First-principles data

Formula; Symmetry; System; Functional; Remark; Calculated bandgap [eV]; measured
tetragonal RhCuAl2 intermetallic; P4/mmm; -; SCAN; -; 0.00; -
tetragonal potassium oxide K2O; I4/mmm; -; HSE06 hybrid DFT; -; 1.13; -
SrMg2N2; P-3m1; -; HSE06+D3(BJ); -; 2.96; -
Cs2Au2SnS4; Fddd; -; HSE06 hybrid DFT; -; 3.10; -
TlI-type SnS; -; -; HSE06 hybrid DFT; -; 0.73; SnS (phase not stated): band gap 1.1 eV (indirect, bulk)
triclinic RbSb2PO12S2; P-1; -; HSE06 hybrid DFT; -; 5.58; -
rhombohedral cesium gold phosphide Cs3Au3P2; R-3m; -; HSE06 hybrid DFT; -; 1.80; -
In2Ga2PSb3; C2; -; DFT (PBE); -; 0.00; -
monoclinic calcium manganese oxide Ca2Mn3O8; C2/m; -; DFT (PBE); -; 1.42; -
orthorhombic lanthanum aluminum phosphide LaAl3P4; Ama2; -; HSE06 hybrid DFT; -; 0.88; -
rhombohedral cadmium mercury selenide CdHgSe2; R3m; -; DFT (PBEsol); -; 0.00; -
CuAu-ordered GaAlN2; P-4m2; +1% biaxial strain in the (001) plane; GW (G0W0 from PBE); -; 4.25; -
rhombohedral K2NiC2O6; R-3m; -; r2SCAN meta-GGA; -; 2.48; -
tetragonal cesium rubidium mercury fluoride Cs2RbHgF5; I4/mcm; -; r2SCAN meta-GGA; -; 2.60; -
orthorhombic sodium aluminum telluride NaAlTe2; Pna21; -; HSEsol; -; 3.23; -
Zr2Ag; I4/mmm; +1.5% biaxial strain in the (001) plane; LDA (VWN); -; 0.00; -
monoclinic SrGe2S5; Cm; -; HSE06 hybrid DFT; -; 3.34; -
ScInTa2O8; Cm; -; DFT-LDA; -; 2.83; -
monoclinic lithium barium zinc arsenide Li2BaZnAs2; P21/c; -; HSE06 hybrid DFT; -; 1.22; -
trigonal barium mercury cadmium phosphide Ba3HgCd5P6; P31m; -; r²SCAN+rVV10; -; 0.81; -
rhombohedral lead zirconium hafnium oxide Pb2ZrHfO6; R3m; -; r2SCAN meta-GGA; -; 3.54; -
tetragonal cadmium zinc sulfide Cd3ZnS4; P-4m2; -; PBEsol0; -; 2.74; -
w-BN; P63mc; -; HSE06 hybrid DFT; -; 6.53; BN (phase not stated): band gap 6.4 eV (300 K, indirect)
tetragonal USbAs; I4/mmm; -; r²SCAN+rVV10; -; 0.00; -
HBTeO4; P1; -; an optimally tuned hybrid with spin-orbit coupling; -; 6.03; -
InI; Cmcm; at 4 GPa; GW (G0W0 from PBEsol); -; 0.77; -
tetragonal Na14Bi5 intermetallic; I4/m; -; r2SCAN meta-GGA; -; 0.00; -
hexagonal YAlO3; P63/mmc; -; DD-r²SCANH with spin-orbit coupling; -; 6.79; -
tetragonal UThSb2As2; I4mm; -; r²SCAN+rVV10; -; 0.00; -
Rh2UO6; P42/mnm; -; HSE06 hybrid DFT; -; 2.06; -
orthorhombic ReAu2Br2Cl4; P21212; -; r²SCAN+rVV10; -; 0.00; -
orthorhombic potassium bismuth sulfide KBiS2; Cmmm; P2/m ordered phase, 67% dissimilar pairs; revPBE; doubtful: the gap is so narrow that the bands may be crossed or inverted; 0.14; KBiS2 (R-3m): band gap 1.55 eV (powder, diffuse reflectance)